Compound  Symmetry  System  Theory  Remark  Result  lab value
ZnO  -  Sn incorporated on the Zn sublattice next to Mg incorporated on the Zn sublattice (SnZn–MgZn)  HSE06  at or just beyond a band edge in HSE06  (+/0) charge transition level above the VBM 2.59 eV; donor ionization energy (+/0) -0.06 eV  -
hexagonal CaAgSi  P-6m2  -  r2SCAN  -  formation energy from the elements -0.42 eV per atom  -
tetragonal CsLi2Ca2Br7  I4/mmm  -  HSE06  -  computed band gap 5.80 eV  -
CaCu5-type ThIr5(0001)/cubic Ca(111) interface  -  -  r2SCAN+rVV10  -  ideal work of separation (W_sep) 3.67 J/m²; shortest interfacial contact distance 2.84 angstrom; CPD 2.39 eV  -
hexagonal Rb3K3Te4Se2  P-62m  -  r2SCAN+rVV10  -  formation energy from the elements -1.03 eV per atom  -
orthorhombic Zr2P  Pnma  -  r2SCAN  -  ⟨ε2^inter⟩ (800–2500 nm) 36  -
MAX-phase Zr2InN(0001)/hexagonal CdSe(0001)A interface  -  -  r2SCAN+rVV10  -  shortest interfacial contact distance 2.66 angstrom; interface dipole 0.57 eV  -
orthorhombic NaCu3O2  Ibam  -  r2SCAN+U  -  shear elastic modulus 20 GPa; modulus of elasticity in tension 56 GPa  -
cubic perovskite SrTiO3  -  -  r2SCAN+U  -  computed band gap 2.43 eV  band gap = 3.2 eV (cubic perovskite)
monoclinic KAuTe3  C2/c  -  r2SCAN+rVV10 shifted to the HSE06 gap  -  computed onset–gap separation (E_onset − E_gap) 0.18 eV; optical absorption edge at 10 μm⁻¹ (direct transitions only) 1.46 eV; theoretical maximum power conversion efficiency of a 0.5 μm thick solar cell from direct absorption 27.3 %  -
orthorhombic Fe2IrPd  Pmmm  -  r2SCAN  -  ωp 3.89 eV; Fermi velocity vF (rms) 3.72 ×10⁵ m/s; ρλ 13.4 ×10⁻¹⁶ Ω m²; lowest Drude plasma frequency 2.52 eV; max. plasma freq. 5.67 eV; product of resistivity and electron mean free path along the most favourable axis 6.54 ×10⁻¹⁶ Ω m²  -
orthorhombic Cd2ZnSe3  Imm2  -  HSEsol  -  computed minimum vertical gap between the valence and conduction bands 1.61 eV; computed electronic band gap Eg with SOC included 1.49 eV; calculated density 5.63 g/cm³; E_compound − E_competing phases 8 meV per atom  Cd2ZnSe3 (alloy, P63mc): band gap = 1.99 eV (295 K, photoluminescence)